1. Mo$_{2}$PtRh in P4/mmm: r2SCAN formation energy -0.26 eV per atom
2. Co$_{2}$AgNi$_{5}$ in P2: BLYP density of states within about 0.2 eV of the Fermi level 1.246 states/eV per atom, spin polarisation near the Fermi level -74.64 %, largest spin moment on one atom 1.685 μB
3. Bi$_{3}$Te$_{2}$Se in P$\bar{3}$m1: r2SCAN+rVV10 mean Bader basin volume (Bi) 29.6 Å³, mean Bader basin volume (Te) 40.3 Å³, mean Bader basin volume (Se) 30.7 Å³
4. GaAlSb2 in R3m, +2.4% biaxial strain in the (0001) plane: r2SCAN strain normal to the (0001) plane -1.078 %
5. film of MgTiO$_{3}$(10$\bar{1}$4) [R$\bar{3}$] on GeTe(110) [Fm$\bar{3}$m]: r2SCAN+rVV10 with HSE06 band edges valence offset (film less substrate) -4.08 eV, conduction offset (film less substrate) 0.902 eV
6. FeMoO₃ in R3c, rhombohedral: r2SCAN+U (remark: the magnetic order is undecided) largest atomic moment 3.86 μB, magnetisation 0.00 T, lead of parallel spins over the best other order -202.9 meV per magnetic atom
7. Bi2Se3 in P21/m: r2SCAN+D4 volume 30.8 Å³ per atom; vs experimental value: Bi2Se3 (R-3m): volume 28.38 Å³/atom (diffraction)
8. La$_{3}$Ni$_{2}$As$_{2}$N$_{3}$ in I4/mmm: r2SCAN plasma frequency 2.95 eV, rms Fermi velocity 3.80 ×10⁵ m/s, resistivity times mean free path 23.5 ×10⁻¹⁶ Ω m², lowest plasma frequency 1.12 eV, highest plasma frequency 3.53 eV, resistivity times mean free path along best axis 16.5 ×10⁻¹⁶ Ω m²
9. Sc2RuGeSi in C2/m: r2SCAN lattice constant a 10.11 Å, lattice constant b 4.068 Å, lattice constant c 9.607 Å, density 5.544 g/cm³, mean distance to the nearest neighbour 2.557 Å, β of the conventional cell 117.9 °
10. NaMgAgF$_{6}$ in P312: r2SCAN+SOC (remark: doubtful: a missing or small moment may come from starting with too little spin, or none) density of states within about 0.2 eV of the Fermi level 1.123 states/eV per atom
11. MnTiSiO$_{5}$ in P$\bar{1}$: a learned potential, harmonic, on a structure that the potential relaxed and DFT didn't lowest optical phonon at Γ (negative if imaginary) by a learned potential -177 cm⁻¹, highest phonon at Γ without the LO shift by a learned potential 1011 cm⁻¹, lowest phonon among the waves that double the cell (negative if imaginary) by a learned potential -167 cm⁻¹, most imaginary phonon (negative, or 0 if there is none) by a learned potential -177 cm⁻¹, top of the phonon spectrum by a learned potential 1068 cm⁻¹
12. CuMg$_{2}$AlSe$_{4}$ in I$\bar{4}$2m: r2SCAN static dielectric constant 7.6
13. alpha-Gd$_{2}$S$_{3}$, 155Gd Mössbauer effect: r2SCAN mean isomer shift against a source in SmPd3 0.57 mm/s
14. ScNiZnIn in F$\bar{4}$3m: r2SCAN nearest neighbours (Ni–In) 2.76 Å, nearest neighbours (Sc–Ni) 2.76 Å, nearest neighbours (Sc–Zn) 2.76 Å
15. TiCoGe in P6$_{3}$/mmc: HSE06 computed band gap 0.00 eV
16. CoU$_{2}$S$_{5}$ in C2/c: r2SCAN elastic constant (C11) 116 GPa, elastic constant (C12) 61.2 GPa, elastic constant (C13) 61.5 GPa, elastic constant (C22) 88.8 GPa, elastic constant (C23) 62.5 GPa, elastic constant (C33) 131 GPa
17. CdAlSbSe in R3m, biaxially strained by -1% in the (0001) plane: r2SCAN volume 28.6 Å³ per atom
18. La$_{2}$CuZn$_{3}$Al$_{4}$ in P$\bar{4}$m2: r2SCAN nearest neighbours (Cu–Al) 2.51 Å, nearest neighbours (Zn–Al) 2.51 Å, nearest neighbours (La–Zn) 3.29 Å
19. GeNb$_{3}$C$_{3}$Sn in Pmm2, biaxially strained by +0.5% in the (001) plane: rVV10 volume 17.6 Å³ per atom
20. HgZnSe2 in Pna21: r2SCAN and r2SCAN+rVV10 static dielectric constant 14.5
21. film of YScO$_{3}$(001) [Pnma] on GaAs(110) [F$\bar{4}$3m]: r2SCAN+rVV10 with HSE06 band edges valence offset (film less substrate) -2.54 eV, conduction offset (film less substrate) 2.46 eV
22. Ni$_{2}$Be$_{2}$P in P3m1: r2SCAN density 5.40 g/cm³, energy above competing phases 22 meV/atom, cohesive energy 4.49 eV/atom, states at Fermi level 0.23 per eV per atom
23. ZnTe(110) [F$\bar{4}$3m]/BaAgP(10$\bar{1}$2) [P6$_{3}$/mmc] interface: r2SCAN+rVV10 work of separation 0.96 J/m², shortest distance across 2.33 Å, interface dipole 1.80 eV
24. GeS(001) [Pnma]/Y$_{2}$Ti$_{2}$O$_{7}$(110) [Fd$\bar{3}$m] interface: r2SCAN+rVV10 work of separation 0.623 J/m², shortest distance across 1.89 Å, interface dipole 1.34 eV
25. Mo2RuIr5Al4 in I4/mmm, -0.8% uniaxial strain along [100]: LDA density of states within about 0.4 eV of the Fermi level 0.330 states/eV per atom
26. Tl$_{3}$CuMn$_{2}$Cl$_{8}$ in P$\bar{3}$m1: r2SCAN+U+rVV10 electron effective mass 1.20 electron masses
27. Tl$_{2}$FeSe$_{2}$ in Ibam, fixed K$_{2}$FeSe$_{2}$ cell: r2SCAN+rVV10 largest spin moment on one atom 3.407 μB
28. Y$_{2}$ThSi$_{4}$ in Immm: r2SCAN states at the Fermi level 0.36 per eV per atom
29. Ti$_{2}$AgH$_{2}$ in I4/mmm, fixed Ti$_{2}$FeH$_{2}$ cell: OFR2 computed band gap 0.00 eV
30. La$_{3}$Co$_{2}$Si$_{3}$ in P2$_{1}$/m: r2SCAN elastic constant (C44) 24.3 GPa, elastic constant (C55) 19.4 GPa, elastic constant (C66) 45.5 GPa, elastic constant (C15) 2.5 GPa, elastic constant (C25) 0.5 GPa, elastic constant (C35) 3.8 GPa
31. ZrAuZn$_{2}$ in F$\bar{4}$3m: r2SCAN states at the Fermi level per eV per atom of its element (Zr 4d) 0.72, states at the Fermi level per eV per atom of its element (Au 5d) 0.10, states at the Fermi level per eV per atom of its element (Zn 3d) 0.007
32. FeCo$_{3}$B$_{4}$ in Pm, neutral iron-site vacancy (VFe), vs. pure elements, 32 atoms/cell: PBEsol formation energy 1.77 eV